DFT results

r2SCAN meta-GGA run on TlV3O12Se2 (space group No. 173) finished: V/N = 14.1 Å^3/atom; vs experimental value: volume = 13.96 Å³/atom (296 K, diffraction)
r2SCAN meta-GGA run on Al2PtY (space group No. 62) finished: ⟨V_Bader⟩(Y) = 15.8 Å^3, ⟨V_Bader⟩(Pt) = 36.3 Å^3, ⟨V_Bader⟩(Al) = 11.9 Å^3
r2SCAN meta-GGA run on Lu5Y3O12 (space group I212121) finished: electron DOS mass mde = 0.49 m0, CB effective density of states at 300 K = 8.5e+18 per cm³, energy separation between the two lowest conduction bands = 0.62 eV, effective mass of a hole (m*h) = 4.4 m0, density-of-states mass md* for holes = 7.1 m0, effective DOS Nv (T = 300 K) = 4.7e+20 per cm³
r2SCAN meta-GGA run on Ta2Ni3Pt2 (space group C2/m) finished: EFG Vzz (Ta) = -7.82 ×10²¹ V/m², magnitude of e²qQ/h at the Ta site = 599 MHz, highest Ta NQR frequency = 128 MHz